Calculations on MnRh2Ga [Fm-3m] (+0.75% uniaxial deformation along [001]) with DFT-PBEsol yield a lowest zone-center optical phonon frequency (negative if imaginary) of 184.9 cm⁻¹.
With DFT-r2SCAN, we obtain for Ba2InIrO6 [Fm-3m] an average Bader volume of Ba of 21.6 Å³, an average Bader volume of In of 10.7 Å³, an average Bader volume of Ir of 11.0 Å³ and an average Bader volume of O of 12.4 Å³.
With DFT-HSE06, we obtain for a nearest-neighbor Mg_Ga–Si_Ga pair in monoclinic gallium oxide a pair binding energy (Fermi level at the host's own trapped hole's level, positive if bound) of 0.04 eV, a pair binding energy (EF at midgap, positive if bound) of 0.50 eV, a pair binding energy (EF at the CBM, positive if bound) of 0.50 eV and a pair binding energy (neutral pair from neutral constituents, positive if bound) of 3.90 eV.
With DFT-PBEsol, we obtain for RbTaOI4 [C2] (remark: doubtful) an electron effective mass of 1.19 m_0.
Calculations on Fe3Co [Immm] ((010)-plane biaxial strain: +4.5%, cell clamped out of plane) with DFT-PBEsol yield a N(E) within ~0.2 eV of EF of 0.494 states/eV per atom, a mean Fermi velocity ⟨vF⟩ of 4.479 10⁵ m/s, a degree of spin polarisation around EF of -27.79 %, a maximum local spin moment of 2.742 μ_B, an energy difference ΔE with respect to the unstrained lattice of 60.87 meV atom⁻¹ and a mean biaxial stress (tension positive) of 17.48 GPa.
With r2SCAN+rVV10, we obtain for Tl2AgBiCl6 [P21/c] a 6s orbital population per Tl atom (occupied states) of 2.0, an occupied Tl 6s band center relative to the valence band maximum of -3.69 eV, a 6p orbital population per Tl atom (occupied states) of 0.7, a 4d orbital population per Ag atom (occupied states) of 9.9, an occupied Ag 4d band center relative to the valence band maximum of -2.09 eV and a 6s orbital population per Bi atom (occupied states) of 2.0.
Calculations on As on Se's site in RbAgSe4 [P212121] (site 4a at 0.14 0.36 0.82) with r2SCAN+rVV10 with HSE06 band edges yield a PL FWHM (300 K, hole capture, initial charge -1) of 0.27 eV.
With DFT-HSE06, we obtain for a (101)-oriented FeBi2 surface [I4/mcm] (t_film = 6.5 Å) (remark: doubtful: the result may have an error that comes from the set-up or the analysis) a maximum local spin moment of 3.170 μ_B.
Calculations on CsAgPaSe4 [P21/m] with r2SCAN+rVV10 yield a Vzz at the Cs nucleus of 3.91 ×10²¹ V/m², an EFG asymmetry parameter η at the Cs site of 0.78, a size of the Cs NMR quadrupolar coupling CQ of 0.324 MHz, a frequency of the uppermost Cs NQR line of 0.065 MHz, a Vzz at the Ag nucleus of -9.13 ×10²¹ V/m² and an EFG asymmetry parameter η at the Ag site of 0.46.
With DFT-r2SCAN, we obtain for Ca2AgSn2 [P4/mbm] a Vzz at the Sn nucleus of -23.2 ×10²¹ V/m² and an EFG asymmetry parameter η at the Sn site of 0.04.
With r2SCAN+rVV10, we obtain for C4H5NO4S [P-1] (+1.5% biaxial strain in the (001) plane) an average volume per atom of 9.8 Å3/atom. Measurements on unstrained C4H5NO4S (P-1) find a volume of 10.29 Å³/atom (150 K, diffraction).
With DFT-r2SCAN, we obtain for BaZn2Ti2O7 [Imm2] a convex hull distance ΔE_hull of 59 meV atom⁻¹, a cohesive energy of 5.60 eV/atom and a density of 5.21 g/cc.
Calculations on Sr2Zn15Ga2 [R-3m] with DFT-r2SCAN yield an energy width ΔE of the hyperbolic window of 0.00 eV and an average interband dielectric loss factor ε″ over the 800–2500 nm band of 67.
Calculations on WCrO6 [P4/nmm] with DFT-PBEsol yield an average volume per atom of 13.9 Å3/atom.
With r2SCAN+rVV10 shifted to the HSE06 gap, we obtain for LiInPu2Cl8 [P2/m] an index of refraction at 589 nm along a principal axis tilted 29° from a of 1.85, a 589 nm refractive index for polarization 34° off the c-axis of 1.90 and a refractive index for 589 nm light polarised parallel to the b-axis of 1.91.
With HSE06 with spin–orbit coupling, we obtain for electrons in Ag2GeF6 [P21/c] a thermopower at 300 K for a doping level of 1e+18 cm⁻³ of -412 μV/K, a thermopower at 300 K for a doping level of 1e+19 cm⁻³ of -221 μV/K and a thermopower at 300 K for a doping level of 1e+20 cm⁻³ of -73 μV/K.
Calculations on ZrCu2Al4 [P21/m] with DFT-r2SCAN yield a density of states at the Fermi energy of 0.16 per eV per atom.
Calculations on CaTaN2 [R-3m] with r2SCAN with the coupling to phonons yield a r2SCAN Sommerfeld coefficient of 6.35 mJ/(mol K²).
Calculations on Ni2Sc2O5 [P-3m1] with r2SCAN+U yield an average volume per atom of 11.3 Å3/atom.
Calculations on Sb16S3 [R-3m] with r2SCAN+rVV10 yield a minimum Sb–S interatomic distance of 2.76 Å and a distance between nearest antimony atoms of 2.89 Å.
Calculations on Ag6NiCl12 [R-3] with r2SCAN+U+rVV10 yield a total magnetic moment per atom of 0.09 μ_B/atom.
Calculations on Ba8Pd3As [R-3m] with r2SCAN+rVV10 yield a 5p orbital population per Ba atom (occupied states) of 6.0, a Ba 5p-band center vs. EF (occupied states) of -14.32 eV, a 4d orbital population per Pd atom (occupied states) of 9.7, a Pd 4d-band center vs. EF (occupied states) of -2.96 eV, a 4s orbital population per As atom (occupied states) of 1.8 and an As 4s-band center vs. EF (occupied states) of -9.81 eV.
With r2SCAN+U, we obtain for LiCoP3O9 [P212121] a formation energy of -2.35 eV/atom.
Calculations on H_i in Ni6PtSn [Fm-3m] with DFT-r2SCAN (remark: in a cell of 8 atoms) yield a binding energy of an extra hydrogen atom to the host lattice of 0.07 eV and a ΔV on adding one H atom of 1.1 Å³.